DFT results

HSE06 gives Pb2TeSe (#166) a calculated band gap of 0.94 eV. Experiment gives PbSe0.5Te0.5 (alloy, Fm-3m) a band gap of 0.3 eV (300 K, optical gap).